Computed values

We ran r2SCAN+rVV10 on Cs<sub>2</sub>H<sub>4</sub>TeO<sub>6</sub> (space group #15) (remark: has imaginary modes) and found that its most imaginary phonon frequency is -34 cm-1 and its highest phonon frequency is 3225 cm-1.
When CrGa<sub>2</sub>S<sub>4</sub> (space group #164) is calculated with r2SCAN+rVV10, the density of states within about 0.2 eV of the Fermi level is 0.520 states/eV per atom, the spin polarisation near the Fermi level is 76.84 % and the largest spin moment on one atom is 3.497 μB.
We ran r2SCAN+D3(BJ) on the Sb<sub>Se</sub> defect (next to 3 Hf) in ordered Hf<sub>0.5</sub>Zr<sub>0.5</sub>SeTe (space group #164) (sublattice concentration 1/16) and found that its lattice constant a is 3.872 Å, its lattice constant c is 26.02 Å, its mean distance from the doped site to its 3 nearest neighbours is 2.850 Å and its change in volume per atom is -0.180 %.
When hafnium trisulphide (space group #11) (under uniaxial strain of +3% in the [100] direction, other dimensions fixed) is calculated with PET-OMat-S+D3(BJ) (machine-learned potential), the lowest optical phonon at the zone centre (negative if imaginary) is 59.15 cm⁻¹.
We ran DFT (r2SCAN) on Sc2TaWC4 (space group P2/m) and found that its absorption of a small sphere in water (400 to 700 nm) is 15 μm²/μm³ and its absorption of a small sphere in water (700 to 1350 nm) is 8.5 μm²/μm³.
When defect chalcopyrite CdGa2Te4 (space group I-4) is calculated with r2SCAN+rVV10, the volume is 32 Å³/atom. In experiments on it, the volume is 31.32 Å³/atom (diffraction).
When Co2Fe3W(PO4)6 (space group R3) is calculated with r2SCAN+U, the shear modulus is 55.6 GPa, the Young's modulus is 148 GPa, the Poisson ratio is 0.33, the density is 3.93 g/cm³, the hydrostatic bulk modulus is 142 GPa and the universal anisotropy index is 0.21.
We ran DFT (r2SCAN) on Rh<sub>4</sub>SnAs<sub>3</sub> (space group #6) and found that its nearest neighbours (Rh–As) is 2.40 Å and its nearest neighbours (Rh–Sn) is 2.61 Å.
When La<sub>2</sub>O (space group #123) is calculated with DFT (r2SCAN), the width of the hyperbolic range of photon energy is 0.00 eV, the chroma C* is 5, the lightness L* is 87, the redness a* is -1, the yellowness b* is 4 and the least plasma energy over polarisations is 5.40 eV.
When the (N<sub>O</sub> + Sn<sub>Ga</sub>) complex in indium gallium zinc oxide (space group #10) (modeled as an ordered alloy) is calculated with DFT (r2SCAN) (remark: the host may rearrange around N_O–Sn_Ga(+3)), the transition level above valence band (+3/+1) is -0.59 eV.
We ran r2SCAN+rVV10 on amorphous Ta<sub>2</sub>O<sub>5</sub>–Ga<sub>2</sub>O<sub>3</sub>–TiO<sub>2</sub>–Nb<sub>2</sub>O<sub>5</sub> (50 mol% Ta<sub>2</sub>O<sub>5</sub>, 16.4 mol% Ga<sub>2</sub>O<sub>3</sub>, 27.6 mol% TiO<sub>2</sub>, 6 mol% Nb<sub>2</sub>O<sub>5</sub>) (remark: a learned potential made the glass) and found that its mean Born charge (Ga) is 3.36 e, its mean Born charge (Nb) is 5.77 e, its mean Born charge (O) is -2.44 e, its mean Born charge (Ta) is 6.17 e and its mean Born charge (Ti) is 5.04 e.
We ran DFT (r2SCAN) on Zr2CrAl3 (space group P63/mmc) and found that its bulk modulus is 116 GPa.
When In<sub>4</sub>Ga<sub>3</sub>P<sub>3</sub>As<sub>4</sub> (space group #160) (at a pressure of 1.5 GPa) is calculated with DFT (r2SCAN), the calculated smallest direct gap is 0.417 eV.
We ran DFT (r2SCAN) on BaIr<sub>2</sub>Cd (space group #166) and found that its formation energy is -0.1 eV/atom.
When Pb<sub>2</sub>MgS<sub>3</sub> (space group #164) is calculated with DFT-PBEsol (remark: doubtful), the mean electronic relative permittivity is 11.37 and the long-wavelength refractive index (mean over directions) is 3.372.
When SnPbSeTe (space group Pmm2) is calculated with hybrid DFT (HSE06), the lowest optical phonon at the zone centre (negative if imaginary) is 39.80 cm⁻¹.
We ran DFT (r2SCAN) on CaIrInGa (space group #12) and found that its elastic constant (C46) is 3.9 GPa.
We ran DFT (r2SCAN) on Ho<sub>5</sub>In<sub>3</sub> (space group #140) (remark: metallic, and in good metals electrons carry most of the heat) and found that its bulk over shear modulus is 2.25, its longitudinal sound speed is 3.27 km/s, its transverse sound speed is 1.73 km/s, its mean sound speed is 1.93 km/s, its Debye temperature is 191 K and its minimum lattice thermal conductivity is 0.41 W/(m K).
We ran DFT (r2SCAN) on NdYCrN<sub>4</sub> (space group #11) and found that its electron density of states mass is 2.9 m_e, its effective density of conduction states at 300 K is 1.2e+20 per cm³, its distance to the next conduction band is 0.33 eV, its hole mass is 1.6 m_e, its hole density of states mass is 3.0 m_e and its effective density of valence states at 300 K is 1.3e+20 per cm³.
We ran r2SCAN+rVV10 on CrPSe<sub>4</sub> (space group #12) (absolute temperature 600 K) and found that its cubic forces at classical thermal displacements percent of harmonic is 24, its four phonon percent of heat carrying phonons scattering is 12 and its tunnelling percent of conductivity is 5.
When Ti4Mn3Al (space group P4/mmm) is calculated with DFT (r2SCAN), the density is 5.59 g/cm³, the energy above competing phases is 24 meV/atom, the cohesive energy is 4.22 eV/atom and the states at Fermi level is 0.51 per eV per atom.
When KBeCrTe<sub>3</sub> (space group #63) is calculated with r2SCAN+rVV10, the magnetisation is 0.21 T and the spin polarisation at Fermi level is 80 %.
We ran DFT (r2SCAN) on MgIn<sub>4</sub>Sn (space group #187) and found that its electrons per atom (filled shells, Sn 5p) is 2.3 and its band centre from the Fermi level (filled shells, Sn 5p) is -3.22 eV.
When Cs<sub>4</sub>Au<sub>6</sub>S<sub>5</sub> (space group #157) is calculated with r2SCAN+rVV10 and r2SCAN, the strongest Raman line is 133 cm-1, the strongest Raman line percent of area is 15, the strongest Raman line efficiency is 120 ×10⁻⁹ per cm per sr, the total Raman efficiency is 790 ×10⁻⁹ per cm per sr and the mean electronic permittivity is 4.40.